First-principles data

When ZrAu4 (space group I4/m) is calculated with PET-OMAD-S (machine-learned potential), the volume per atom is 17 Å^3/atom.
When LiPdF5 (space group C2/c) is calculated with DFT (r2SCAN), the volume per atom is 12 Å^3/atom.
We ran DFT (r2SCAN) on CuBeSi3 (space group R3m) and found that its volume per atom is 16 Å^3/atom.
We ran r2SCAN+SOC on rhombohedral KAg$_2$YCl$_6$ (space group R$\bar{3}$) and found that its volume per atom is 30 Å^3/atom.
We ran DFT (r2SCAN) on Heusler Co$_2$ZnGe and found that its volume per atom is 12 Å^3/atom.
We ran hybrid DFT (HSE06) on monoclinic MgBe$_2$S$_3$ (space group Cc) and found that its volume per atom is 17 Å^3/atom.
When NiAs-type MgSe is calculated with PET-OMAD-S (machine-learned potential), the volume per atom is 20 Å^3/atom.
We ran r2SCAN+U on tetragonal PbNi$_6$O$_7$ (space group P4/nmm) and found that its volume per atom is 11 Å^3/atom.
In experiments on unstrained KAlSiO4 (P63), the volume is 14.32 Å³/atom (diffraction). We ran hybrid DFT (HSE06) on KAlSiO4 (space group I-4) (-1% biaxial strain in the (001) plane) and found that its volume per atom is 15 Å^3/atom.
When unstrained V (Im-3m) is measured, the volume is 13.86 Å³/atom (diffraction). We ran TM on V (space group Im-3m) (+1% biaxial strain in the (111) plane) and found that its volume per atom is 13 Å^3/atom.
We ran MACE-MPA-0 (machine-learned potential) on tetragonal AgCuSeO$_4$ (space group I$\bar{4}$) (remark: doubtful: it relaxed to a cell whose proportions differ from the given one's by over 8%) and found that its volume per atom is 16 Å^3/atom.
When rhombohedral La$_6$CoIn$_2$Ga (space group R$\bar{3}$) is calculated with DFT (r2SCAN), the volume per atom is 29 Å^3/atom.
We ran AM05 on monoclinic SrCa$_2$PbSe$_4$ (space group P2/m) and found that its volume per atom is 28 Å^3/atom.
When tetragonal Mn$_2$CoNi$_9$ (space group P4/mmm) is calculated with DFT (r2SCAN), the volume per atom is 11 Å^3/atom.
We ran r2SCAN+rVV10 on monoclinic C$_8$H$_6$Cl$_2$HgN$_4$ (space group P2/c) and found that its volume per atom is 12 Å^3/atom.
We ran DFT (r2SCAN) on Ba2AlTaO6 (space group Fm-3m) and found that its volume per atom is 13 Å^3/atom.